[DFT (PBEsol)] Ta₂Si [I4/mcm], P = 4 GPa: atomic volume = 16 Å3/atom
[DFT (r2SCAN)] Sr₄Ni₄Ge [P3m1]: atomic volume = 28 Å3/atom
[r²SCAN+U] CsFeO₄ [P1̄]: atomic volume = 19 Å3/atom
[PET-MAD-S 1.6+D3(BJ) (machine-learned potential)] LiZnPS₄ [I4̄], P = 3 GPa: atomic volume = 19 Å3/atom [observed: LiZnPS4 (I-4) at ambient pressure: volume 20.96 Å³/atom (diffraction)]
[DFT (r2SCAN)] NpTcB₄ [Pbam]: atomic volume = 10 Å3/atom
[r²SCANh] LuTaO₃(TeO₃) [Pna2₁]: atomic volume = 13 Å3/atom
[r²SCAN+D4] NbSeBr [R3m]: atomic volume = 24 Å3/atom
[DFT (r2SCAN)] YAuAl [P6̄m2]: atomic volume = 21 Å3/atom
[r²SCAN+rVV10] In₃NbS₂ [P6̄m2]: atomic volume = 22 Å3/atom
[DFT (r2SCAN)] LaGaO3 [I4/mcm]: atomic volume = 12 Å3/atom [observed: LaGaO3 (Pnma): volume 11.78 Å³/atom (diffraction)]
[r²SCAN+rVV10] LaCuZnP₂ [P3m1]: atomic volume = 19 Å3/atom
[DFT (r2SCAN)] Mg3Rh4As [Im-3m]: atomic volume = 14 Å3/atom
[modified Tersoff (force field)] hexagonal diamond Si [P63/mmc], +1.6% uniaxial strain along [11-20]: atomic volume = 20 Å3/atom [observed: unstrained Si (Fd-3m): volume 20.02 Å³/atom (298 K, diffraction)]
[DFT (r2SCAN)] Ba₂AsH [P3̄m1]: atomic volume = 33 Å3/atom
[DFT (r2SCAN)] KCuCrF₆ [P1̄]: atomic volume = 14 Å3/atom [observed: KCuCrF6 (P21/c): volume 13.50 Å³/atom (diffraction)]
[r²SCAN+U] CaMn₂O₅ [Cmcm]: atomic volume = 11 Å3/atom